Rhodium
Ionization energy: 7.46 eV

Es
Ionization energy: 6.37 eV

Helium
Ionization energy: 24.59 eV

Neodymium
Ionization energy: 5.53 eV